crystal	space group	system	functional	remark	result	expt.
ilmenite-type MgGeO3	#148	under 8 GPa pressure	rigid-ion Morse (force field)	-	mean atomic volume 9.5 Å³/atom	MgGeO3 (R-3) at ambient pressure: volume = 9.67 Å³/atom (diffraction)
Ni2Cs3I7	#139	-	r2SCAN+rVV10	-	calculated density 5.06 g cm⁻³; energy relative to competing phases 54 meV per atom; cohesion energy 2.88 eV per atom	-
wurtzite GaN	P63mc	+0.8% biaxial strain in the (11-20) plane	DFT-PBEsol	without LO-TO splitting	highest phonon wavenumber at q = 0 (without LO–TO splitting) 668 cm-1	unstrained GaN (P63mc): highest zone-centre phonon = 692 cm⁻¹ (300 K, inelastic x-ray scattering)
IrNaS2	#164	-	r2SCAN+rVV10	-	calculated density 6.55 g cm⁻³; energy relative to competing phases -56 meV per atom; cohesion energy 4.58 eV per atom	-